First-principles data

LaIrC in P42/mmc by DFT (r2SCAN) => enthalpy of formation -0.56 eV per atom
rock-salt YAs in Fm-3m, -3% biaxial strain in the (001) plane by DFT (r2SCAN) => energy relative to the unstrained structure 32.03 meV atom⁻¹, mean biaxial stress (tension positive) -7.494 GPa
Sc2AlGaO6 in R3 by SevenNet-0 (machine-learned potential) => Debye temperature from elastic constants 642.3 K
β-lithium antimonide, -1% uniaxial deformation along [111] by DFT-PBEsol => softest optical mode frequency at q = 0 (negative if unstable) 180.1 cm^-1
InGaSe2 in P63mc, sheet, 2 layers by PET-OMat-S+D3(BJ) (machine-learned potential) => cleavage energy E_cl 0.31 J/m^2
orthorhombic KAs2Te in Pnma by r²SCAN+rVV10 => energy relative to competing phases 14 meV atom⁻¹
trigonal Cd2BaP2 in P-3m1 by HSE06@PBE => computed min. direct gap 1.562 eV [experiment: band gap 1.46 eV (powder, photoluminescence)]
rhombohedral SnRu4Mg2Sb in R-3m by DFT (r2SCAN) => density ρ 9.34 g/cc, cohesion energy 4.48 eV per atom, total DOS at the Fermi energy 0.82 per eV per atom
3R-CaSi2 in R-3m by DFT (r2SCAN) => DOS near E_F (about ±0.2 eV) 0.189 states/eV per atom, average v_F 4.025 10⁵ m/s, polarization-averaged intraband plasma energy 2.074 eV, basal-plane Drude plasma energy ħω_p 1.827 eV, Drude plasma frequency for light polarized along c 2.495 eV, product of resistivity and electron mean free path, averaged over directions 49.34 10⁻¹⁶ Ω m²
orthorhombic AuMn2TlTe4 in Imma by r²SCAN+rVV10 (remark: the magnetic order is undecided) => largest atom-resolved magnetic moment 4.26 Bohr magnetons, saturation magnetization 0.23 T, magnitude of the spin polarisation P at the Fermi energy 31 %, energy change from FM to the most stable non-FM ordering -0.4 meV per magnetic atom
Al9Ga27N36 doped with magnesium by VASP (PBE+U) => transition level referenced to the VBM 0.3950 eV, h⁺ capture barrier 4.06e-05 eV, log10 hole capture coefficient -4.51 cm³/s, temperature of the DLTS peak 158 K
ScHfOs2 in Fm-3m by DFT (r2SCAN) => phonon-limited resistivity at 300 K along the most conductive direction (r2SCAN) 5.69 micro-ohm cm, r2SCAN electrical resistivity anisotropy ratio (max/min) 1, phonon-limited resistivity at 77 K from the Ziman formula (r2SCAN) 0.88 micro-ohm cm, phonon-limited (1/ρ)(dρ/dT) at T = 300 K from r2SCAN 0.364 % per K, Drude momentum relaxation time at T = 300 K calculated with r²SCAN 20.9 fs, Drude plasma frequency calculated with r2SCAN 6.41 eV